When monoclinic Na$_{2}$PdCl$_{6}$ (P2$_{1}$/c, no. 14) is calculated with r2SCAN meta-GGA, the mean atomic volume is 23.1 Å³ per atom.
When triclinic Ni$_{2}$Ti$_{3}$V(PO$_{4}$)$_{6}$ (P1, no. 1) is calculated with r2SCAN+U, the mean atomic volume is 12.0 Å³ per atom.
When Nb3Rh (Pm-3n) (-1% biaxial strain in the (111) plane) is calculated with MS1, the mean atomic volume is 16.7 Å³ per atom. When unstrained Nb3Rh (Pm-3n) is measured, the volume is 16.73 Å³/atom (diffraction).
When 1T-VS2 (P-3m1) is calculated with r2SCAN+D4, the mean atomic volume is 17.7 Å³ per atom.
When orthorhombic BeGeP$_{2}$ (Pna2$_{1}$, no. 33) is calculated with r2SCAN meta-GGA, the mean atomic volume is 17.5 Å³ per atom.
We ran DFT (PBEsol) on tetragonal MnCu$_{4}$ZnAl$_{2}$ (P4/mmm, no. 123) and found that its mean atomic volume is 12.5 Å³ per atom.
When ScCdInO4 (R3m) is calculated with r2SCAN meta-GGA, the mean atomic volume is 13.9 Å³ per atom.
We ran PET-MAD-S 1.6 (machine-learned potential) on trigonal GeS$_{2}$ (P3$_{1}$21, no. 152) and found that its mean atomic volume is 23.4 Å³ per atom. When GeS2 (I-42d) is measured, the volume is 22.88 Å³/atom (diffraction).
When monoclinic GaSnO$_{2}$ (C2/m, no. 12) is calculated with r2SCAN+rVV10, the mean atomic volume is 14.4 Å³ per atom.
When tetragonal GeMg$_{4}$O$_{5}$ (I4/mmm, no. 139) is calculated with r2SCAN meta-GGA, the mean atomic volume is 10.2 Å³ per atom.
We ran r2SCAN meta-GGA on tetragonal YPd$_{7}$Si$_{2}$ (I4/mmm, no. 139) and found that its mean atomic volume is 16.1 Å³ per atom.
We ran r2SCAN meta-GGA on L12 HfPt$_{3}$ and found that its mean atomic volume is 16.1 Å³ per atom. Experimentally, HfPt3 (P63/mmc) has a volume of 15.83 Å³/atom (diffraction).